Computed values

formula & space group & case & functional & remark & result & experiment \\
\hline
C40 tantalum disilicide & P6_222 & - & r2SCAN & - & computed band gap 0.00 eV & band gap = 0 eV (a metal, no gap) \\
rutile SnO2 & P42/mnm & Sb on Sn's site next to a vacancy of Sn & PBE0 & Sb_Sn–v_Sn can rearrange into a lower defect; v_Sn(-4) may not be converged; v_Sn can rearrange into a lower defect & E_b (positive means attraction) for Sb_Sn^{•} + Va_Sn′′′′ -> (Sb_Sn–Va_Sn)′′′ 1.98 eV & - \\
(11-20) Ba24NiZr5O36 surface & P-3 & NM calculation & r2SCAN & - & specific surface energy 0.68 J/m2 & - \\
CrSiTe3 (chromium silicon tritelluride) & R-3 & under uniaxial strain of +2.4% in the [1-100] direction & r2SCAN+D3(BJ) & - & largest single-site spin moment (m_max) 3.332 μB; strain energy 4.376 meV per atom; uniaxial stress (+ tensile, − compressive) 2.084 GPa & unstrained CrSiTe3 (rhombohedral van der Waals layered, R-3): ordered moment = 2.8 μB (single crystal, for Cr, 2 K, isothermal magnetization) \\
PdTi6S12 & C2/m & - & r2SCAN & - & incompressibility 52 GPa & - \\
V2Au3 & P4/nmm & - & r2SCAN & - & incompressibility 138 GPa & - \\
Y3Mg3RhCuGa & P-6 & - & r2SCAN & - & shear modulus 29.7 GPa; elastic modulus 77.9 GPa; negative ratio of transverse to axial strain 0.31; mass density 4.93 g cm⁻³; bulk modulus (K) 67.9 GPa; universal anisotropy factor A_U 1.1 & - \\
low quartz (silicon(IV) oxide) & - & N at the O position complexed with C at the O position & r2SCAN & C_O–N_O(-3) may not be converged & E_b (positive means attraction) for C_O′′ + N_O′ -> (C_O–N_O)′′′ -1.23 eV & - \\